First-principles data

Crystal & Space group & Case & Functional & Remark & Work function [eV] & experiment \\
\hline
(001)-oriented In7 La1 Pt2 surface & #139 & 2 In termination above Pt & r²SCAN & - & 3.78 & - \\
Ti5AlSb2 & I4/mcm & (101) surface, ending in Ti over Sb & r²SCAN & - & 3.86 & - \\
(010)-oriented O8 Ta3 V1 surface & #8 & a half layer of O8 Ta3 V1 termination above O8 Ta3 V1 & r²SCAN & - & 3.65 & - \\
(0001)-oriented 2H-niobium(IV) selenide surface & - & - & r²SCAN & - & 5.73 & NbSe2 (P63/mmc): work function = 5.9 eV \\
(10-11)-oriented Al3 Co1 Lu2 surface & #194 & a half layer of Lu termination above 2 Al & r²SCAN & - & 4.03 & - \\
(101)-oriented Co1 Ge1 Hf1 surface & #62 & Ge termination above 2 Hf & r²SCAN & - & 3.74 & - \\
BaNi2Ge2 & I4/mmm & (110) surface, ending in half a plane of BaGe2 over 2 Ni & r²SCAN & - & 3.20 & - \\
(001)-oriented Cu1 Ge4 La2 Ni1 surface & #38 & La termination above Ge & r²SCAN & - & 2.15 & - \\
Sc3Mo4 & I4/mmm & (100) surface, 6.3 Å film & HSE & - & 3.53 & - \\
(112)-oriented Ga3 Ta5 surface & #140 & - & r²SCAN & - & 4.16 & - \\
CoNiBe2 & I4/mmm & (112) surface, no spin & r²SCAN & - & 4.57 & - \\
(100)-oriented Mo1 N1 V1 surface & #129 & 7.2 Å thick film & r²SCAN & doubtful & 4.05 & - \\
(010)-oriented La3 Nd2 Sn4 surface & #14 & - & r²SCAN+rVV10 & - & 2.66 & - \\
Ag2Cu3Al8 & Cmmm & (110) surface, 6.8 Å film & r²SCAN & - & 4.47 & - \\
Sc2GeN & P63/mmc & (10-10) surface & GGA-PBEsol & - & 3.29 & - \\
Cr2TiTe4 & C2/m & (001) surface, ending in Cr over Te & r²SCAN+rVV10 & - & 4.03 & - \\